Calculated properties

AMSET (on r2SCAN's bands) run on Li₈GeO₆ in No. 185, wavelength: 193, thickness: 2000, diameter: 50, bias: 3, gap: HSE06, bands: semilocal, shift: 0.75 (remark: with an input set by hand) finished: photodiode electron mobility μn = 68.9 cm²/(V s), hole drift mobility in the photodiode = 2.1 cm²/(V s)
r2SCAN run on CaYGa3 in Cmcm finished: ρλ product along the least favorable axis = 63.3 ×10⁻¹⁶ Ω m²
r2SCAN run on SrNi₂P₂ in No. 129 finished: nearest-neighbour Ni–P distance = 2.27 Å, nearest-neighbour Sr–P distance = 3.09 Å
SOGGA run on TiCo₂Al₂ in No. 107 (remark: doubtful: it includes the strain energy of another functional's geometry) finished: formation enthalpy = -0.51 eV per atom
HSE06 run on Heusler MnCo₂Si (remark: without LO-TO splitting) finished: highest phonon wavenumber at q = 0 (without LO–TO splitting) = 316 cm-1
r2SCAN+rVV10 run on Pm-3m PrHg(100) on Fm-3m TiN(100) finished: ideal work of separation (W_sep) = 1.71 J/m^2, shortest nearest-neighbour distance across the interface = 2.53 Å, contact potential difference Φ(PrHg) − Φ(TiN) = 0.40 eV
r2SCAN run on In₄Ga₅Sn in No. 129 finished: average volume per atom = 23.1 Å³ per atom
r2SCAN run on MnFe₂Pt₅ in No. 65 finished: Fermi-level DOS projected onto Mn 3d orbitals (per eV per Mn atom) = 0.24, Fermi-level DOS projected onto Fe 3d orbitals (per eV per Fe atom) = 0.97, Fermi-level DOS projected onto Pt 5d orbitals (per eV per Pt atom) = 0.28
SevenNet-0 (machine-learned potential) run on Ca₃Cu₂O₅(010) in No. 71, 3.8 Å thick finished: E_surf = 1.05 J/m^2
r2SCAN+rVV10 run on C₄H₃Cl₄O₄Rb in No. 2 finished: E above hull = 183 meV atom⁻¹, cohesive energy = 4.33 eV per atom, D_calc = 2.34 g/cm3
r2SCAN run on dirubidium trimolybdate in No. 15 finished: n-type DOS effective mass = 16 mₑ, electron effective density of states (Nc) at 300 K = 1.6e+21 cm⁻³, gap to the next-higher conduction band = 0.00 eV, mh* = 9.9 mₑ, mh* (DOS) = 8.7 mₑ, effective DOS Nv (T = 300 K) = 6.5e+20 cm⁻³
r2SCAN+rVV10 run on Cu₃Au(111)–corundum-structured Al₂O₃(112̄0) interface (remark: this method failed a lab check: a work of adhesion's change between two substrates) finished: separation work = 1.27 J/m^2, work of adhesion Wad (at most 2γ_metal) = 1.27 J/m^2, Young–Dupré contact angle = 103 deg
PBEsol run on FeRuPt in No. 107 (remark: not the ground state) finished: total magnetic moment per atom = 0.56 Bohr magnetons per atom
r2SCAN run on LiBiCdF₆ in No. 163 finished: effective mass of electrons in the (001) plane = 0.70 mₑ, effective mass of electrons along the crystallographic c axis = 0.90 mₑ
revTPSS run on fcc platinum finished: isotropic shear modulus = 64.9 GPa, isotropic Young's modulus = 181 GPa, isotropic Poisson's ratio = 0.396, C11 = 357 GPa, C12 = 258 GPa, C13 = 258 GPa; vs lab value: shear modulus 61 GPa (polycrystal, 291 K, pure, cast), Young's modulus 170 GPa (fcc), Poisson's ratio 0.38 (polycrystal, 295 K), C11 348.7 GPa (single crystal, 300 K, inelastic X-ray scattering), C12 254 GPa (fcc)
r2SCAN run on MoCoP in No. 189 finished: unscreened intraband plasma energy = 2.12 eV, lowest plasmon excitation energy = 23.94 eV, solar absorptivity of the opaque material = 44 %, luminous transmittance of a 10 nm thick film = 19 %, bandwidth of hyperbolic dispersion = 0.00 eV, mean interband ε″ (800–2500 nm) = 41
r2SCAN+rVV10 run on P63/mcm Hf5Al3N(0001) on P63/mmc Mo2GaC(0001) finished: ideal work of separation (W_sep) = 5.04 J/m^2, shortest nearest-neighbour distance across the interface = 2.65 Å, contact potential difference Φ(Hf₅Al₃N) − Φ(Mo₂GaC) = -0.19 eV
r2SCAN+rVV10 run on Rb4TeI7 in C2/m finished: nearest-neighbour Te–I distance = 2.96 Å, I–I nearest-neighbor distance = 3.08 Å, nearest-neighbour Rb–I distance = 3.51 Å
r2SCAN run on Hf₄NbC₅ in No. 166 finished: ε1 at 633 nm = 5.8, Im(ε) at 633 nm = 14
HSE06 run on Mg₃Ge₂O₅(OH)₄ in No. 157 finished: calculated energy gap = 4.82 eV
r2SCAN run on MnFe₂Al₂ in No. 107 finished: formation enthalpy = -0.17 eV per atom
r2SCAN run on Sr3BiN in Pm-3m finished: compression modulus = 48 GPa
r2SCAN run on Ca₃PtGa₃Sn₂ in No. 189 finished: average volume per atom = 22.5 Å³ per atom
r2SCAN run on Sc₃Se₂S₂ in No. 12 finished: phonon free energy at 50 K = 37 meV atom⁻¹, phonon free energy at 100 K = 34 meV atom⁻¹, phonon free energy at 200 K = 19 meV atom⁻¹, phonon free energy at 298 K = -6 meV atom⁻¹, phonon free energy at 600 K = -125 meV atom⁻¹, phonon free energy at 1000 K = -342 meV atom⁻¹